Computed values

CHGNet 0.3.0 (machine-learned potential) gives AgAlSe2 (space group P3m1) (+0.75% uniaxial strain along [1-100]) (remark: without LO-TO splitting) a highest-frequency Γ mode without LO–TO splitting of 290 cm-1.
DFT (PBEsol) predicts that the (100) surface of RuIn3 (space group P42/mnm) (14.0 Å film) has a calculated E_g of 0.00 eV.
DFT-LDA gives hexagonal MoAl5 (space group P6322, hexagonal) a mean density of states in a window of roughly ±0.4 eV centred on E_F of 0.207 states/eV per atom.
hybrid DFT (HSE06) predicts that monoclinic SrV4O8 (space group C2/m, monoclinic) has a calculated direct band gap of 1.75 eV.
DFT (r2SCAN) predicts that orthorhombic Ca2Cu5Al5 (space group Pmmm, orthorhombic) has an elastic constant C44 of 57.3 GPa, an elastic constant C55 of 71.4 GPa and an elastic constant C66 of 66.6 GPa.
r2SCAN with HSE06 band edges predicts that a copper vacancy defect (VCu) in trigonal CuScS2 (space group P3m1, trigonal) (at the chemical potential limit most favorable to the defect) has a defect formation energy E^f for a mid-gap Fermi level of -0.26 eV.
r2SCAN+rVV10 gives trigonal Rb3N2F9 (space group P321, trigonal) a formation energy of -1.47 eV/atom.
r2SCAN+U predicts that Sr4CrRe2O12 (space group R-3m) has a Cr-site V_zz of -0.02 ×10²¹ V/m², a Re-site V_zz of 1.94 ×10²¹ V/m², an EFG asymmetry parameter η at the Re site of 0.00, a size of the Re NMR quadrupolar coupling C_Q of 91.1 MHz and a frequency of the uppermost Re NQR line of 27.3 MHz.
the bands' velocities (r2SCAN, with PBEsol's spin-orbit correction) gives hexagonal Ti2AuN (space group P63/mmc, hexagonal) a plasma energy ħω_p (r2SCAN) of 2.91 eV.
r2SCAN+rVV10 with HSE06 band edges predicts that a monoclinic Ga4GeO8(001)/tetragonal Ba2SnO4(001) heterostructure has a valence band step from Ba2SnO4 to Ga4GeO8 of -2.12 eV and a conduction band step from Ba2SnO4 to Ga4GeO8 of -2.30 eV.
SCAN gives rhombohedral Hf2V3Co (space group R-3m, rhombohedral) (remark: doubtful: it includes the strain energy of another functional's geometry) a formation energy of -0.18 eV/atom.
r2SCAN+rVV10 gives monoclinic AgCd3Cl8 (space group C2/m, monoclinic) a Bader partial charge averaged over Ag sites of 0.85 e, a Bader partial charge averaged over Cd sites of 1.21 e and a Bader partial charge averaged over Cl sites of -0.56 e.
r2SCAN+rVV10 predicts that tetragonal InSb2O6 (space group P42/mnm, tetragonal) has a magnetization M of 0.00 μB/atom.
DFT (r2SCAN) gives rhombohedral Ni2Se3 (space group R-3c, rhombohedral) a plasma frequency of 2.89 eV, a Fermi velocity v_F (rms) of 3.35 ×10⁵ m/s, a ρλ of 21.0 ×10⁻¹⁶ Ω m², a lowest plasma frequency ω_p of 2.86 eV, a maximum plasma frequency of 2.95 eV and a ρ × λ (best axis) of 20.7 ×10⁻¹⁶ Ω m².
DFT (r2SCAN) predicts that rhombohedral MgRh2SnO6 (space group R3, rhombohedral) has an rms vibrational amplitude of oxygen in the c direction at 298 K of 0.069 Å and a square root of the mean-square displacement (MSD) of O along an axis normal to c at 298 K of 0.065 Å.
hybrid DFT (HSE06) predicts that orthorhombic CoCuAl2 (space group Imm2, orthorhombic) has a min. optical phonon freq. at Γ (imag. as negative) of 153.7 cm-1.
DFT (r2SCAN) gives tetragonal La4IrIn3 (space group P4/mmm, tetragonal) a reflectance (λ = 450 nm) of 53 %, a reflectance (λ = 550 nm) of 57 %, a reflectance (λ = 633 nm) of 57 % and a reflectance (λ = 650 nm) of 57 %.
r2SCAN+rVV10 predicts that the Pt2Si(100)–Cu(001) interface has a work of separation (WoS) of 3.15 J/m^2, an adhesion work (no more than twice the surface energy of the metal) of 3.15 J/m^2, a Young contact angle θ_Y of 56 degrees and an interfacial distance of 2.05 Å.
DFT (r2SCAN) gives tetragonal LaMgZnGa2 (space group I-4m2, tetragonal) an atomic volume of 21.0 Å^3/atom.
DFT (r2SCAN) gives orthorhombic Ca2In5Bi (space group Pbam, orthorhombic) an ε_1 at 633 nm of -22 and an imaginary part of the relative permittivity at 633 nm of 16.
r2SCANh predicts that orthorhombic Hf23TiO24N16 (space group Pmm2, orthorhombic) has a formation energy of -2.97 eV/atom.
r2SCAN+U predicts that monoclinic Cd2Fe3O8 (space group C2, monoclinic) has a Cd-site V_zz of -5.82 ×10²¹ V/m² and an EFG asymmetry parameter η at the Cd site of 0.89.
DFT (r2SCAN) predicts that hexagonal Zr6NiSn2 (space group P-62m, hexagonal) has a ratio of absorption cross-section to particle volume for a small sphere suspended in water at wavelengths of 400 to 700 nm of 16 μm²/μm³ and a ratio of absorption cross-section to particle volume for a small sphere suspended in water at wavelengths of 700 to 1350 nm of 5.1 μm²/μm³.
DFT (r2SCAN) gives tetragonal Ba8Zr3Sb4O24 (space group I4/mmm, tetragonal) (calculated at 300 K) a cubic anharmonic force as a percentage of the harmonic force at classical thermal displacements of 15, a percent of heat-carrying phonon scattering due to four-phonon processes of 6 and a coherence contribution to lattice thermal conductivity in percent of 15.
SevenNet-0 (machine-learned potential) gives rhombohedral Li4ZnN2 (space group R-3m, rhombohedral) a formation energy of -0.42 eV/atom.
r2SCAN with HSE06 band edges gives Sr vacancy in Sr2CaWO6 (space group P21/c) (in the growth that favours it most) a defect formation energy E^f for a mid-gap Fermi level of 1.65 eV.
r2SCAN+DMFT at 600 K with a fixed double counting, paramagnetic gives cubic SrPdSi (space group P213, cubic) a calculated paramagnetic-phase band gap from dynamical mean-field theory of 0.0 eV, a mass enhancement m*/m from DFT+DMFT of 1.00, an electronic specific heat coefficient γ per formula unit from dynamical mean-field theory of 1.4 mJ/(mol K²), a maximum root-mean-square z component of the instantaneous local moment in DMFT of 0.63 Bohr magnetons and a largest PM-state long-lived site magnetic moment along one axis calculated with DMFT of 0.01 Bohr magnetons.
r2SCAN+U gives rhombohedral CuFeF6 (space group R-3, rhombohedral) a minimum Cu–F interatomic distance of 1.89 Å and a minimum Fe–F interatomic distance of 1.92 Å.
BEEF-vdW predicts that hexagonal Sc4InGaN2 (space group P-6m2, hexagonal) has an atomic volume of 16.8 Å^3/atom.
a hybrid's calculation of manganese's light (HSE06 ΔSCF on r2SCAN+U's structure, scaled to measurement) predicts that CaMg2N2 (space group P-3m1) (remark: relaxed in a mixed state, so perhaps too high) has an emission energy E_em of Mn²⁺ of 1.568 eV.
hybrid DFT (HSE06) predicts that rhombohedral thallium bismuth disulfide (space group R-3m, rhombohedral) has a calculated E_g of 0.83 eV. As measured, TlBiS2 (R-3m) has a band gap of 0.4 eV.
DFT (r2SCAN) predicts that orthorhombic La2GaSi (space group Amm2, orthorhombic) has a Bader partial charge averaged over La sites of 1.24 e, a Bader partial charge averaged over Ga sites of -1.05 e and a Bader partial charge averaged over Si sites of -1.44 e.